First-principles data

Task: estimate the r²SCAN result for Ge₂In₃PtY₃ in P-62m.
Answer: elastic constant (C11) 115 GPa, elastic constant (C12) 73.9 GPa, elastic constant (C13) 56.4 GPa, elastic constant (C33) 154 GPa and elastic constant (C44) 59.6 GPa

Q: What does r2SCAN+rVV10 give for amorphous Sn77In17Al6 oxide (remark: a learned potential made the glass)?
A: The density is 6.437 g/cm³, the Young's modulus is 121.259 GPa, the mean coordination of the cations is 5.805, the mean bond length is 2.072 Å and the formation energy is -1.812 eV/atom.

Task: estimate the r2SCAN+U result for Ca₂MnNiO₆ in P312 (at a temperature of 300 K).
Answer: lattice thermal conductivity (a) 6.8 W/(m K), lattice thermal conductivity (b) 6.8 W/(m K) and lattice thermal conductivity (c) 36 W/(m K)

Task: estimate the r2SCAN with spin–orbit coupling result for NaTl2AlF6 in R-3m.
Answer: valence spin splitting 0.00 meV, valence spin splitting coefficient α 0.00 eV Å, conduction spin splitting 0.00 meV and conduction spin splitting coefficient α 0.00 eV Å

Task: estimate the r²SCAN result for F₆IrZn in R-3.
Answer: site moments (Ir) 0.52 μB and site moments (F) 0.04 μB

Task: estimate the r2SCAN with HSE06 band edges result for Mo on the Er site in ErFMoO₄ in P2₁/c (remark: further charges may be stable; 4f levels left out).
Answer: transition level above valence band (0/-1) 4.71 eV and transition level below conduction band (0/-1) 0.53 eV

Task: estimate the HSE06 result for scheelite-type CaMoO₄ in I4₁/a.
Answer: calculated least direct gap 4.88 eV
In the lab, it shows a band gap of 3.79 eV (tetragonal scheelite, powder, UV-vis diffuse reflectance).

Q: What does r2SCAN+U give for Zn2FeIrO6 in P21/c?
A: The volume is 10 Å³ per atom.

Task: estimate the r²SCAN result for GeO₅PtSr in C2/c.
Answer: nearest neighbours (Ge–O) 1.76 Å, nearest neighbours (Pt–O) 1.98 Å and nearest neighbours (Sr–O) 2.36 Å

Q: What does HSE06 give for Cu₂SSiTe₃Zn in Pc?
A: The volume is 25 Å³ per atom.

Task: estimate the r²SCAN result for Hf3Ni4Sb2As2 in I-42m (at 600 K).
Answer: lattice thermal conductivity within one 100 nm grain (a) 2.4 W/(m K), lattice thermal conductivity within one 100 nm grain (b) 2.4 W/(m K) and lattice thermal conductivity within one 100 nm grain (c) 2.1 W/(m K)

Task: estimate the GW (G₀W₀@r2SCAN) result for Li₂O₃Te in C2/c.
Answer: calculated band gap 6.0 eV

Q: What does PBEsol give for ordered Ga₀.₂Al₀.₈Sb in I-4m2?
A: The hole mass (harmonic mean over directions) is 0.144 m_e, the shear modulus (Hill average) is 29.28 GPa, the Young's modulus (Hill average) is 74.28 GPa, the elastic constant C11 is 97.89 GPa and the elastic constant C12 is 22.75 GPa.

Q: What does PBEsol give for C₂GeMo₂Sn in I-4m2?
A: The energy of formation is 0.9 eV per atom.

Task: estimate the r²SCAN result for Ni2AuTe3 in P-3m1.
Answer: states at Fermi level with spin-orbit coupling 0.34 per eV per atom

Q: What does r²SCAN give for ClGdO₃Ti in C2/m?
A: The mean spins with what they induce (Gd) is 7 μB.

Q: What does r2SCAN+U give for Cl₆InMnPu in P-31c?
A: The electrons per atom (filled shells, Mn 3d) is 5.2, the band centre from the valence band top (filled shells, Mn 3d) is -3.37 eV, the electrons per atom (filled shells, In 5s) is 2.0, the band centre from the valence band top (filled shells, In 5s) is -1.91 eV, the electrons per atom (filled shells, In 5p) is 0.6 and the electrons per atom (filled shells, Pu 6d) is 1.7.

Q: What does HSE06 with spin–orbit coupling give for mobile electrons in CLaO in C2/m?
A: The Seebeck coefficient at 600 K (doping 1e+18 per cm³) is -710 μV/K, the Seebeck coefficient at 600 K (doping 1e+19 per cm³) is -511 μV/K, the Seebeck coefficient at 600 K (doping 1e+20 per cm³) is -314 μV/K and the Seebeck coefficient at 600 K (doping 1e+21 per cm³) is -131 μV/K.

Q: What does r²SCAN give for MgMoO₄ in P-1?
A: The calculated band gap is 4.4 eV.
As measured, MgMoO4 (C2/m) has a band gap of 4.97 eV (single crystal, optical absorption edge).

Task: estimate the r²SCAN result for the HfO₂₅SbTa₇Te (001) surface in Amm2.
Answer: surface energy 0.8 J/m²

Q: What does r²SCAN give for GeIn₃Sr₂ in Pmm2?
A: The wavelength (dip in reflectance) is 480 nm and the reflectance (dip in reflectance) is 44 %.

Q: What does r²SCAN give for Cu2(PO4)F in C2/c?
A: The highest mode slope is 5.1 cm-1/GPa, the highest mode Gruneisen parameter is 0.58 and the bulk modulus is 130 GPa.

Task: estimate the r²SCAN result for Al₂Ga₅Mg₄ in P2/m.
Answer: elastic constant (C11) 94.7 GPa, elastic constant (C12) 41.1 GPa, elastic constant (C13) 49.6 GPa, elastic constant (C22) 77.8 GPa, elastic constant (C23) 43.3 GPa and elastic constant (C33) 99.3 GPa

Q: What does r²SCAN give for Cd₂PbS₃ in Imm2 (+3% uniaxial deformation along [001])?
A: The lowest optical phonon at the zone centre (negative if imaginary) is 24.78 cm⁻¹, the mean electronic relative permittivity is 5.829 and the long-wavelength refractive index (mean over directions) is 2.414.

Task: estimate the r2SCAN+rVV10 result for Pb₂S₃Sn in Imm2.
Answer: calculated least direct gap 0.17 eV and calculated band gap with spin-orbit coupling 0.00 eV

Task: estimate the r2SCAN+U result for H₂Mn₃O₁₆P₄Pb₂ in P2₁/c.
Answer: distance to the next valence band of its spin 0.00 eV

Q: What does PBE0 give for cubic GeMg₂?
A: The energy of formation is -0.3 eV per atom.
Experiment gives GeMg2 (Fm-3m) a formation enthalpy of -115.2 kJ/mol (cubic, 298 K).

Q: What does r²SCAN give for AgAl₁₄Ga in Amm2?
A: The elastic constant (C44) is 36.4 GPa, the elastic constant (C55) is 26.9 GPa and the elastic constant (C66) is 28.1 GPa.

Q: What does r²SCAN give for As₂O₉Zr₂ in C2/m?
A: The electronic permittivity is 3.44, the ionic permittivity is 7.29, the refractive index is 1.86, the birefringence is 0.056, the reflectance below the gap is 0.090 and the electronic polarisability is 19.9 Å³ per formula unit.

Task: estimate the r2SCAN+rVV10 result for MoSeTe in Cm.
Answer: lattice constant a 28.09 Å, lattice constant b 3.424 Å, lattice constant c 5.925 Å, density 7.193 g/cm³, mean distance to the nearest neighbour 2.597 Å and β of the conventional cell 101.4 °

Task: estimate the r²SCAN result for the ordered Ta₀.₅Nb₀.₅O₂ (10-1) surface in P2₁ (remark: may be polar).
Answer: surface energy 1.4 J/m²

Q: What does r²SCAN give for MgRhSi in Pnma?
A: The permittivity at 633 nm (ε1) is -4.8 and the permittivity at 633 nm (ε2) is 18.